Computed values

Within DFT-r2SCAN, Sc3RuZn8 in R3m, rhombohedral is found to have an energy above hull of 28 meV/atom, a cohesive energy of 2.88 eV/atom, a states at Fermi level of 0.45 per eV per atom, an unenhanced Sommerfeld coefficient of 12.7 mJ/(mol K²) and a density of 6.78 g/cm³.

PdBi in P63/mmc was studied in DFT-r2SCAN, where its energy above hull equals 0.0 meV/atom, its cohesive energy equals 3.49 eV/atom, its states at Fermi level equals 0.42 per eV per atom, its unenhanced Sommerfeld coefficient equals 1.98 mJ/(mol K²), its density equals 11.57 g/cm³ and its formation energy with spin-orbit coupling equals -0.243 eV/atom. Measurements on PdBi (P63/mmc) find a density of 11.88 g/cm³ (sobolevskite, X-ray density). Measurements on PdBi (P21) find a Sommerfeld coefficient of 4.42 mJ/(mol K²) (below 5 K, from the heat capacity, on a single crystal).

Within r²SCAN+rVV10, PdRh2Te6 in C2/m, monoclinic is found to have an energy above hull of 29 meV/atom, a cohesive energy of 3.86 eV/atom, a states at Fermi level of 0.37 per eV per atom, an unenhanced Sommerfeld coefficient of 7.74 mJ/(mol K²), a density of 8.15 g/cm³ and a formation energy with spin-orbit coupling of -0.400 eV/atom.

VFeRhZn in F-43m was studied in DFT-r2SCAN, where its energy above hull equals 116 meV/atom, its cohesive energy equals 4.29 eV/atom, its states at Fermi level equals 0.52 per eV per atom, its unenhanced Sommerfeld coefficient equals 4.88 mJ/(mol K²) and its density equals 8.93 g/cm³.

Within DFT-r2SCAN, Pd3PtSi4 in Pm is found to have an energy above hull of 2 meV/atom, a cohesive energy of 5.14 eV/atom, a states at Fermi level of 0.25 per eV per atom, an unenhanced Sommerfeld coefficient of 4.64 mJ/(mol K²), a density of 8.76 g/cm³ and a formation energy with spin-orbit coupling of -0.555 eV/atom.

Within DFT-r2SCAN, Nb3Ni6Al2 in Im-3m, cubic is found to have an energy above hull of 44 meV/atom, a cohesive energy of 5.31 eV/atom, a states at Fermi level of 0.82 per eV per atom, an unenhanced Sommerfeld coefficient of 21.2 mJ/(mol K²) and a density of 7.97 g/cm³.

Within DFT-r2SCAN, CaY2S3 in Immm, orthorhombic is found to have an energy above hull of 17 meV/atom, a cohesive energy of 5.51 eV/atom, a states at Fermi level of 0.34 per eV per atom, an unenhanced Sommerfeld coefficient of 4.80 mJ/(mol K²) and a density of 4.04 g/cm³.

Within DFT-r2SCAN, Ni12Pt2Si7 in P-6 is found to have an energy above hull of 57 meV/atom, a cohesive energy of 5.26 eV/atom, a states at Fermi level of 0.38 per eV per atom, an unenhanced Sommerfeld coefficient of 18.9 mJ/(mol K²), a density of 9.06 g/cm³ and a formation energy with spin-orbit coupling of -0.502 eV/atom.

Within DFT-r2SCAN, Ni5RuPt4 in P4/mmm is found to have an energy above hull of 50 meV/atom, a cohesive energy of 5.29 eV/atom, a states at Fermi level of 0.95 per eV per atom, an unenhanced Sommerfeld coefficient of 22.4 mJ/(mol K²), a density of 15.17 g/cm³ and a formation energy with spin-orbit coupling of -0.055 eV/atom.

Within DFT-r2SCAN, Sr5Ca2Sn3N2 in Cmmm, orthorhombic is found to have an energy above hull of 14 meV/atom, a cohesive energy of 3.55 eV/atom, a states at Fermi level of 0.18 per eV per atom, an unenhanced Sommerfeld coefficient of 5.0 mJ/(mol K²), a density of 4.51 g/cm³ and a formation energy with spin-orbit coupling of -0.839 eV/atom.

YRh3As2 in C2/m, monoclinic was studied in DFT-r2SCAN, where its energy above hull equals 1 meV/atom, its cohesive energy equals 5.30 eV/atom, its states at Fermi level equals 0.28 per eV per atom, its unenhanced Sommerfeld coefficient equals 4.02 mJ/(mol K²) and its density equals 9.08 g/cm³.

Within DFT-r2SCAN, Ni2SiP in Pmmn, orthorhombic is found to have an energy above hull of 59 meV/atom, a cohesive energy of 4.76 eV/atom, a states at Fermi level of 0.56 per eV per atom, an unenhanced Sommerfeld coefficient of 5.32 mJ/(mol K²) and a density of 5.92 g/cm³.

Within DFT-r2SCAN, Sc4InSbN2 in P-6m2, hexagonal is found to have an energy above hull of 138 meV/atom, a cohesive energy of 5.20 eV/atom, a states at Fermi level of 0.48 per eV per atom, an unenhanced Sommerfeld coefficient of 9.04 mJ/(mol K²), a density of 5.42 g/cm³ and a formation energy with spin-orbit coupling of -1.375 eV/atom.

YZr3Co8 in R3m was studied in DFT-r2SCAN, where its energy above hull equals 55 meV/atom, its cohesive energy equals 5.09 eV/atom, its states at Fermi level equals 0.57 per eV per atom, its unenhanced Sommerfeld coefficient equals 16.1 mJ/(mol K²) and its density equals 8.09 g/cm³.

Within DFT-r2SCAN, Y2ZrNbN4 in P2/m, monoclinic is found to have an energy above hull of 59 meV/atom, a cohesive energy of 6.70 eV/atom, a states at Fermi level of 0.33 per eV per atom, an unenhanced Sommerfeld coefficient of 6.32 mJ/(mol K²) and a density of 6.83 g/cm³.

Ru3AlGe2 in P4/mmm, tetragonal was studied in DFT-r2SCAN, where its energy above hull equals 11 meV/atom, its cohesive energy equals 5.46 eV/atom, its states at Fermi level equals 0.26 per eV per atom, its unenhanced Sommerfeld coefficient equals 3.66 mJ/(mol K²) and its density equals 9.79 g/cm³.